{"compound": "O8 Po3 Ti1", "space_group": "Ia-3", "method": "HSE06", "remark": "without LO-TO splitting", "top zone-centre optical mode [cm^-1]": 795}
{"compound": "Sc4Sb2AsSe", "space_group": "P2/m", "method": "r2SCAN", "Vzz(As) [×10²¹ V/m²]": -0.65, "EFG asymmetry parameter η at the As site": 0.85, "magnitude of CQ(As) [MHz]": 4.89, "frequency of the uppermost As NQR line [MHz]": 2.72, "Vzz(Se) [×10²¹ V/m²]": -2.02, "EFG asymmetry parameter η at the Se site": 0.51}
{"compound": "Cd2P6O17", "space_group": "P21/c", "system": "C on O's site, site 2a at 0 0 0", "method": "r²SCAN with HSE06 band edges", "remark": "By its imaginary polar vibration the perfect crystal would distort at 0 K, and these numbers are for the undistorted form", "ZPL energy for hole capture by the -1 charge state [eV]": 3.57, "Franck–Condon shift for hole capture at charge -1 [eV]": 1.69, "mean energy of the phonons coupled to hole capture by a centre of charge -1 [meV]": 57, "classical barrier ΔEb for non-radiative hole capture in the -1 charge state [eV]": 0.52, "luminescence band maximum for radiative capture of a hole by the defect with charge -1 [eV]": 1.88, "emission FWHM at 300 K for hole capture in charge state -1 [eV]": 0.81}
{"compound": "Cu1 In1 S4 Sn1(013) surface", "space_group": "Imma", "method": "r²SCAN+rVV10", "remark": "may be polar", "surface formation energy [J/m²]": 0.7}
{"compound": "CoAs2", "space_group": "Pnnm", "method": "r2SCAN", "number of electrons in occupied 3d states per Co atom": 7.9, "DOS-weighted average of E − EF over occupied Co 3d states [eV]": -2.01, "number of electrons in occupied 4s states per As atom": 1.7, "DOS-weighted average of E − EF over occupied As 4s states [eV]": -11.22, "number of electrons in occupied 4p states per As atom": 3.4, "DOS-weighted average of E − EF over occupied As 4p states [eV]": -3.78}
{"compound": "S8 Zr5", "space_group": "R-3m", "method": "r2SCAN", "% change in a per 1% change in cell volume": 0.27, "percent change in lattice parameter c per 1% change in volume": 0.46}
{"compound": "Ca4 P8 Sr1", "space_group": "C2/m", "system": "point defect Se_{P}, 8j site at (0.22, 0.35, 0.73)", "method": "r²SCAN with HSE06 band edges", "number of unpaired spins in charge state +1": 0.00, "number of unpaired spins in charge state 0": 1, "number of unpaired spins in charge state -1": 0.00}
{"compound": "Ba1 F2 O5 Te1 W1", "space_group": "P21/c", "method": "r2SCAN", "high-frequency dielectric constant": 3.61, "ionic contribution to the dielectric constant": 13.4, "refractive index n": 1.90, "birefringence": 0.273, "R (below Eg)": 0.096, "αe [Å³ per formula unit]": 17.0}
{"compound": "Al2 Mg1 O6 Sn1", "space_group": "P-3m1", "method": "MACE-MPA-0+D3(BJ) (machine-learned potential)", "V/N [Å³ per atom]": 11}
{"compound": "half-Heusler YPdSb", "system": "hole carriers", "method": "HSE06 with spin–orbit coupling", "Seebeck coefficient α for a doping density of 1e+18/cm³ at 900 K [μV/K]": 42, "Seebeck coefficient α for a doping density of 1e+19/cm³ at 900 K [μV/K]": 126, "Seebeck coefficient α for a doping density of 1e+20/cm³ at 900 K [μV/K]": 147}
{"compound": "TiAl(101)/LaScO3(100) (orthorhombic perovskite type)", "method": "r²SCAN+rVV10", "remark": "this method failed a lab check: a work of adhesion's change between two substrates", "work of interfacial separation per unit area [J/m²]": 1.74, "work of adhesion (capped at twice the metal surface energy) [J/m²]": 1.74, "wetting angle [°]": 99}
{"compound": "Na6 S4 Zn1", "space_group": "P63mc", "method": "r2SCAN", "largest component of the Pockels tensor [pm/V]": 3.05, "largest EO figure of merit n³r [pm/V]": 21.2, "maximum n³r/ε with ε along the applied field [pm/V]": 2.60}
{"compound": "Hf1 Li4 Pa3 Se8", "space_group": "R-3m", "method": "r2SCAN", "DOS at EF with SOC [per eV per atom]": 0.37}
{"compound": "Ag1 Au1 Sb1", "space_group": "F-43m", "method": "r2SCAN", "reflectivity for light of wavelength 450 nm [%]": 50, "reflectivity for light of wavelength 550 nm [%]": 34, "reflectivity for light of wavelength 633 nm [%]": 43, "reflectivity for light of wavelength 650 nm [%]": 48}
{"compound": "Cd1 S1 Se1 Zn1", "space_group": "R3m", "method": "G0W0 with spin-orbit coupling", "computed bandgap [eV]": 1.9, "observed": "Cd0.5Zn0.5S0.5Se0.5 (wurtzite, P63mc): band gap = 2.45 eV (film, 300 K, optical transmission)"}
{"compound": "Bi1 Hf2 In1 Ni2", "space_group": "I-42d", "method": "r2SCAN", "slope of Eg versus pressure [meV/GPa]": 4.4, "computed volume deformation potential of the band gap aV [eV]": -0.55, "computed dE_g^dir/d ln V [eV]": -0.55, "modulus of hydrostatic compression [GPa]": 127}
{"compound": "AgCoInF6", "space_group": "P-31c", "system": "at 300 K", "method": "r²SCAN+U", "ω at 50% κph accumulation (100 nm grains) [cm^-1]": 44, "ω at 90% κph accumulation (100 nm grains) [cm^-1]": 189}
{"compound": "Pt2ZnAl", "space_group": "P4/mmm", "system": "(101) surface, ending in half a plane of Zn over Pt", "method": "r2SCAN", "direction-averaged surface stress (tensile positive) [N/m]": 3.8}
{"compound": "rutile tin dioxide", "system": "Zn_{Sn}-In_{Sn} complex", "method": "HSE06", "remark": "shallow levels aren't counted", "q_min (most negative stable charge) [e]": -3}
{"compound": "Cu4 P2 Sr1", "space_group": "R-3m", "method": "r2SCAN", "lowest zone-centre optic mode frequency (negative when imaginary) [cm^-1]": 68.09}
{"compound": "Al1 Br1 S1", "space_group": "Pca21", "method": "r²SCAN+rVV10", "magnitude of CQ(S) [MHz]": 13.5, "frequency of the uppermost S NQR line [MHz]": 6.77, "Vzz(Br) [×10²¹ V/m²]": 30.9, "EFG asymmetry parameter η at the Br site": 0.05, "magnitude of CQ(Br) [MHz]": 231, "frequency of the uppermost Br NQR line [MHz]": 115}
{"compound": "ZnGexSi1−xAs2 (x = 0.357)", "space_group": "I-42d", "system": "random solid solution", "method": "HSE06", "computed bandgap [eV]": 1.6}
{"compound": "Bi1 Cd1 F6", "space_group": "P-31c", "method": "r2SCAN", "Vzz(F) [×10²¹ V/m²]": 13.9, "EFG asymmetry parameter η at the F site": 0.19}
{"compound": "Ca2 In1 Ir4 Sn3", "space_group": "P-4m2", "method": "r2SCAN", "Vzz(Ca) [×10²¹ V/m²]": 0.90, "EFG asymmetry parameter η at the Ca site": 0.01, "magnitude of CQ(Ca) [MHz]": 0.883, "frequency of the uppermost Ca NQR line [MHz]": 0.189, "Vzz(In) [×10²¹ V/m²]": -2.87, "EFG asymmetry parameter η at the In site": 0.00}